Computed values

When AsGaIn<sub>4</sub>P<sub>4</sub> [Imm2] is calculated with r2SCAN, the theoretical density is 4.814 g cm⁻³, the avg. NN distance r<sub>NN</sub> is 2.518 Å, the a is 4.134 Å, the b is 4.135 Å, the unit-cell parameter c is 29.38 Å and the average of the 4 shortest interatomic distances from the P site is 2.520 Å.

We ran r2SCAN on CuEr2KSe4 [No. 63] and found that its K 3p electron count per atom (filled states) is 6.0, its DOS-weighted average of E − E<sub>VBM</sub> over occupied K 3p states is -13.84 eV, its Er 5d electron count per atom (filled states) is 1.9, its Cu 3d electron count per atom (filled states) is 9.8, its DOS-weighted average of E − E<sub>VBM</sub> over occupied Cu 3d states is -1.91 eV and its Se 4p electron count per atom (filled states) is 4.8.

When rhombohedral Lu<sub>6</sub>O<sub>12</sub>U is calculated with r2SCAN, the r.m.s. amplitude of thermal vibration of Lu along the c-axis at T = 298 K is 0.065 Å, the square root of the mean-square displacement (MSD) of Lu along an axis normal to c at 298 K is 0.069 Å, the r.m.s. amplitude of thermal vibration of U along the c-axis at T = 298 K is 0.055 Å, the square root of the mean-square displacement (MSD) of U along an axis normal to c at 298 K is 0.053 Å, the r.m.s. amplitude of thermal vibration of O along the c-axis at T = 298 K is 0.078 Å and the square root of the mean-square displacement (MSD) of O along an axis normal to c at 298 K is 0.085 Å.

When C<sub>2</sub>La<sub>3</sub>N<sub>3</sub>Rh<sub>2</sub> [I4/mmm] is calculated with r2SCAN, the C–N nearest-neighbor distance is 1.36 Å, the Rh–C nearest-neighbor distance is 2.23 Å and the La–N nearest-neighbor distance is 2.53 Å.

When Si2HfVN4 [R3m] is calculated with r2SCAN, the density of states within about 0.2 eV of the Fermi energy is 0.327 states/eV per atom, the DOS spin polarization near E<sub>F</sub> is 21.41 % and the largest single-site spin moment (m<sub>max</sub>) is 1.801 Bohr magnetons.

We ran r2SCAN on Ag<sub>3</sub>Au<sub>2</sub> [C2/m] and found that its density of states within about 0.2 eV of the Fermi energy is 0.249 states/eV per atom.

When Sr2TiSnO6 [Fm-3m] is calculated with r2SCAN, the shear modulus (VRH average) is 106.2 GPa, the aggregate Young's modulus Y (VRH) is 265.4 GPa, the ν<sub>VRH</sub> is 0.249, the longitudinal sound speed in the polycrystalline material is 7.459 km s⁻¹, the polycrystalline transverse sound velocity is 4.309 km s⁻¹ and the elastic Debye temperature θ<sub>D</sub> is 610.3 K.

When Ni(UO<sub>2</sub>)<sub>2</sub>(PO<sub>4</sub>)<sub>2</sub>·12H<sub>2</sub>O [P-1] is calculated with r2SCAN+U+rVV10, the B/G ratio is 1.95, the v<sub>l</sub> is 4.09 km s⁻¹, the speed of sound (transverse waves) is 2.26 km s⁻¹, the average speed of sound is 2.52 km s⁻¹, the Debye temperature θ<sub>D</sub> is 351 K and the minimal lattice thermal conductivity (k<sub>min</sub>) is 1.1 W/mK.

We ran AMSET without the carriers' screening of phonons (r2SCAN's bands fitted to HSE06's, with spin-orbit coupling) on chalcopyrite As<sub>2</sub>BeSn and found that its AMSET-predicted Seebeck coefficient α at n<sub>h</sub> = 10¹⁹ cm⁻³ and T = 900 K is 402 uV/K, its polar optical phonon scattering rate of holes in the pure crystal at 900 K is 41.4 per ps, its polar optical phonon (POP) fraction of intrinsic hole scattering at 900 K is 88 % and its AMSET electrical conductivity at 900 K for a hole concentration of 10¹⁹ cm⁻³ is 113 S/cm.

We ran r2SCAN+rVV10 shifted to the HSE06 gap on C<sub>13</sub>H<sub>13</sub>NO<sub>3</sub>S [P2<sub>1</sub>] and found that its refractive index at 589 nm at 41° to the c axis is 1.75, its refractive index at 589 nm in a direction 37° from the a axis is 1.79 and its refractive index along the b axis at 589 nm is 1.82.

When AlCdCuTe<sub>3</sub>(010) [Cm] is calculated with band alignment (HSE06, as a correction to r2SCAN+rVV10), the minimum band offset relative to InP (HSE06) is -0.39 eV, the E<sub>v</sub>(InP) − E<sub>v</sub> (HSE06, lowest-energy facet) is -0.39 eV and the HSE06 conduction band offset relative to InP for the most stable surface is 0.48 eV.

We ran r2SCAN on In as a dilute alloying solute in hexagonal PZr (remark: it replaces P) and found that its ΔH<sub>soln</sub> (at solute saturation) is 1.03 eV and its relaxation volume ΔV<sub>rel</sub> is 10.2 Å³ per solute atom.

We ran HSE06 on K2TlUBr6 [C2/m] and found that its theoretical minimum direct band gap is 2.89 eV.

We ran r2SCAN+rVV10 on amorphous C57Si24B13H6 at 2.002 g/cm³ (remark: a learned potential made the glass) and found that its elastic modulus (E) is 145 GPa, its mean bond distance is 1.749 Å, its formation energy per atom is 0.408 eV per atom and its hydrostatic pressure P is -3.0 GPa.

We ran r2SCAN on AlN<sub>8</sub>Ti<sub>7</sub>(311) [Fm-3m] (terminated by a half-occupied layer of N, with 4 Ti beneath and, on the other side, terminated by a half-occupied layer of N, with AlTi<sub>3</sub> beneath) and found that its mean E<sub>surf</sub> is 2.44 J m-2 and its tensile surface stress averaged over both faces and all in-plane directions is 0.9 N/m.

When LaN<sub>4</sub>Y<sub>2</sub>Zr [P2/m] is calculated with r2SCAN, the Zr 4d electron count per atom (filled states) is 2.1, the normalized first moment of the occupied Zr 4d projected density of states about E<sub>F</sub> is -3.57 eV, the N 2p electron count per atom (filled states) is 4.1 and the normalized first moment of the occupied N 2p projected density of states about E<sub>F</sub> is -3.40 eV.

We ran r2SCAN, quasi-harmonic to first order on spinel ZnGa2O4 [Fd-3m] and found that its α<sub>V</sub>/3 at 300 K (r2SCAN) is 6.7 ×10⁻⁶ K⁻¹, its linear thermal expansivity α averaged from 300 K to 1000 K using the r2SCAN meta-GGA is 8.3 ×10⁻⁶ K⁻¹, its average Grüneisen parameter at 300 K (r2SCAN) is 1.28 and its (∂P/∂T)_V at 300 K (r2SCAN) is 3.86 MPa/K.

We ran r2SCAN on RbKFe4S6 [Amm2] and found that its spacing between the uppermost valence band and the next one of like spin is 0.00 eV.

When Ru<sub>2</sub>Sc [P6<sub>3</sub>/mmc] is calculated with r2SCAN, the elastic tensor component C<sub>11</sub> is 287 GPa, the elastic tensor component C<sub>12</sub> is 181 GPa, the elastic tensor component C<sub>13</sub> is 163 GPa, the elastic tensor component C<sub>33</sub> is 267 GPa and the elastic tensor component C<sub>44</sub> is 48.3 GPa.

When MnPd<sub>15</sub>Sb<sub>4</sub> [P4/mmm] is calculated with r2SCAN, the Drude plasma frequency is 2.89 eV, the Fermi velocity v<sub>F</sub> (rms) is 3.62 ×10⁵ m/s, the bulk resistivity × electron mean free path is 23.1 ×10⁻¹⁶ Ω m², the minimum plasma energy ħω_p is 2.24 eV, the max. plasma freq. is 3.17 eV and the ρλ along the most favorable axis is 19.0 ×10⁻¹⁶ Ω m².

We ran r2SCAN on Au<sub>6</sub>TiZn [P4/mmm] (remark: doubtful: it relaxed to a cell whose proportions differ from the given one's by over 8%) and found that its formation energy per atom is -0.15 eV per atom.

We ran r2SCAN+rVV10 on C<sub>10</sub>H<sub>9</sub>NO<sub>3</sub>S [P-1] and found that its cell volume per atom is 10.0 Å3/atom. Measurements on it find a volume of 10.81 Å³/atom (296 K, diffraction).

When S<sub>7</sub>Sc<sub>5</sub> [C2/m] is calculated with r2SCAN, for the best-conducting or the mean polarisation (remark: above a zero of ε1 at 1.03 eV that is too damped to count), the lowest plasmon energy (best-conducting or mean polarization) is 19.52 eV.

We ran r2SCAN with HSE06 band edges on a La-on-Sr substitution in O<sub>4</sub>Sr<sub>2</sub>Zr [Pbam] (optimal growth conditions for forming the defect) (remark: further charges may be stable) and found that its E<sub>form</sub> at the VBM (q = +1) is -4.27 eV and its E<sub>form</sub> at the VBM (q = 0) is 0.33 eV.